Calculated properties

Y₂IrSb (Amm2), 193Ir Mössbauer spectrum
functional: r²SCAN
Ir isomer shift relative to Ir metal: 1.49 mm/s

Fe₂Mo₃O₈ (P6₃mc)
functional: PBE0
spin contribution to the Fe magnetic moment: 3.46 μB
spin contribution to the Mo magnetic moment: 0.01 μB
expt.: ordered moment 4.6 μB (for Fe, 4.2 K, neutron powder diffraction)